Computed values

Crystal & Symmetry & System & Theory & Calculated band gap [eV] & experiment \\
\hline
Ca₂HfO₄ & Pbam & - & an optimally tuned hybrid with spin-orbit coupling & 6.45 & - \\
ScCuBe4 & P6222 & - & r²SCAN & 0.00 & - \\
B1 cesium hydride & - & - & LDA & 1.88 & band gap = 4.4 eV (at zero pressure) \\
Hf₃ZrO₈ & Cmmm & - & HSE06 & 5.11 & - \\
Li2MgSn & F-43m & - & HSE06 & 0.09 & - \\
Al₂BP₃ & P3m1 & - & PBEsol & 0.84 & - \\
molybdenum sulfide selenide & R3̄m & - & r2SCAN+D4 & 0.38 & MoSeS (P3m1): optical gap = 1.68 eV (film, 1 layer, photoluminescence) \\
CsCoFeO₄ & I4̄ & - & r²SCAN & 1.32 & - \\
Ca₂ZnN₂ & I4/mmm & under 4 GPa & GW (G₀W₀@PBE) & 1.40 & Ca2ZnN2 (crystalline Ca2ZnN2, I4/mmm) at ambient pressure: band gap = 1.6 eV (powder) \\
rutile ZnF2 & P42/mnm & at 12 GPa & HSE06@PBE & 6.26 & ZnF2 (P42/mnm) at ambient pressure: band gap = 7.0 eV \\
potassium iodate & Pna2₁ & - & r²SCAN & 3.19 & KIO3 (P1): optical gap = 4.02 eV (single crystal, 298 K, optical absorption edge) \\
MgMnCl₆ & R3 & - & HSE06 & 2.31 & - \\
PbPtF₆ & R3̄ & - & HSE06 & 4.07 & - \\
calcium hydroxide & P2₁/c & - & HSE06 & 6.39 & - \\
LiPt₃ & Pm3̄m & cell parameters taken from LiAu₃ & SCAN & 0.00 & - \\
silver perrhenate & C2/m & - & r²SCAN & 2.99 & - \\
P₂TeO₇ & Cc & - & DD-r2SCANH with spin-orbit coupling & 6.54 & - \\
Cd2BeSe3 & I-4m2 & - & PBE0@PBE & 2.71 & - \\
antimony(III) oxyfluoride & Pbcm & - & HSE06 & 4.62 & - \\
KTiBr₅ & R32 & - & HSE06 & 2.88 & - \\
ScGaAl₂N₄ & P4mm & - & PBE0 & 2.61 & - \\
Ta3AsTe3 & P63/m & - & r²SCAN & 0.00 & - \\
Ba₆Sn₂Bi & P6̄2m & - & r²SCAN & 0.00 & - \\
gold(I) bromide & P4₂/ncm & - & HSE06 & 2.59 & - \\
SrPd₂Si₂ & I4/mmm & - & r²SCAN & 0.00 & - \\
K3TaSe4 & I-43m & - & HSE06 & 2.82 & - \\
CsTiOF₃ & P6̄2m & - & HSE06 & 4.54 & - \\
Sr₂CdI₆ & P3̄1m & - & HSE06 & 3.41 & - \\
Cu₃GaTe₂I₂ & P4̄m2 & - & r2SCAN+rVV10 & 0.58 & - \\
TiNi & P4/nmm & +2% biaxial strain in the (001) plane & r²SCAN & 0.00 & unstrained TiNi (austenite, Pm-3m): band gap = 0 eV (metallic, no gap) \\
rock-salt NaBr & Fm-3m & - & r2SCAN0 & 6.57 & band gap = 7.7 eV (single crystal) \\
Sr₃ZnSi₂O₈ & C2/c & - & r²SCAN & 5.10 & - \\